Calculated properties

r2SCAN meta-GGA run on Pd2HgLiF8 (C2/m) finished: average QTAIM atomic volume of Li = 3.2 Å³, average QTAIM atomic volume of Hg = 18.2 Å³, average QTAIM atomic volume of Pd = 14.5 Å³, average QTAIM atomic volume of F = 13.8 Å³
HSE06 hybrid DFT run on RuLaSrBaO6 (R3), [11-20] axis strained by +3%, remaining dimensions unchanged (remark: not the ground state) finished: lowest ω_opt(Γ) (< 0 if imaginary) = 88.05 cm-1
r²SCAN+rVV10 run on Bi3Ca6As (P2_1/c) finished: CBM effective mass = 0.17 m_e
r²SCAN+rVV10 run on ZrSeS (P6_3mc) finished: bulk/shear modulus ratio = 1.66, P-wave velocity V_P = 3.72 km s⁻¹, shear sound velocity = 2.15 km s⁻¹, average acoustic velocity = 2.39 km s⁻¹, Debye temperature θ_D = 245 K, κ_L,min = 0.53 W/(m K)
HSE06 hybrid DFT run on BeAl2SiN4 (I-42m), Ga on Be's site finished: (+/0) CTL above the VBM = 4.62 eV, donor ionization energy (+/0) = 0.07 eV
HSE12s run on wolframite-type TaScO4, biaxial ε_∥ = -0.75%, (010) plane finished: lowest ω_opt(Γ) (< 0 if imaginary) = 124.2 cm-1
r2SCAN meta-GGA run on LaCN2Br (P2_1/m) finished: per-atom electron population of the occupied La(5d) states = 1.3, VBM-referenced center of mass of the occupied La 5d partial DOS = -2.90 eV, per-atom electron population of the occupied La(4f) states = 0.2, VBM-referenced center of mass of the occupied La 4f partial DOS = -1.68 eV, per-atom electron population of the occupied C(2p) states = 1.9, VBM-referenced center of mass of the occupied C 2p partial DOS = -4.50 eV
r2SCAN meta-GGA run on CaCuAgSn2 (I-4m2) finished: interband imaginary permittivity ε″ at 3 eV = 11, interband imaginary permittivity ε″ at 5 eV = 5.7
r2SCAN meta-GGA run on Cu2RhTa (I-4m2) finished: mean imaginary part of the interband dielectric function from 800 to 2500 nm = 37
r²SCAN with hybrid band edges run on amorphous Ge0.6Hf0.4O1.22N0.52/4H-SiC heterojunction (remark: a learned potential made the glass; this method failed a lab check: barrier for electrons) finished: conduction band offset (insulator relative to the semiconductor) = 0.391 eV
r²SCANh run on C10H22Cl4Se2Sn (C2/c), at p = 1 GPa finished: calculated E_g (direct) = 3.967 eV
vdW-DF3-opt2 run on Ag2GaBTe4 (I-4) (remark: doubtful: it includes the strain energy of another functional's geometry) finished: formation energy per atom = 0.0 eV atom⁻¹
linear response in r²SCAN run on CdAg3 (I4/mmm) finished: dimensionless e-ph coupling constant = 0.21
HSE06 hybrid DFT run on rock-salt GaN (Fm-3m) finished: calculated min. direct gap = 4.14 eV [experimental value: GaN (wurtzite, P63mc): band gap 3.4 eV (optical)]
HSE06 hybrid DFT run on BiCuMgS3 (P21/m) finished: calculated min. direct gap = 1.31 eV, calculated E_g^SOC = 0.61 eV, calculated direct band gap with SOC = 0.61 eV
r²SCAN + SOC run on CaMg2N2 (P-3m1), holes finished: 300 K Seebeck coefficient when doped to 1e+18 carriers per cubic centimeter = 594 μV/K, 300 K Seebeck coefficient when doped to 1e+19 carriers per cubic centimeter = 400 μV/K, 300 K Seebeck coefficient when doped to 1e+20 carriers per cubic centimeter = 231 μV/K, 300 K Seebeck coefficient when doped to 1e+21 carriers per cubic centimeter = 109 μV/K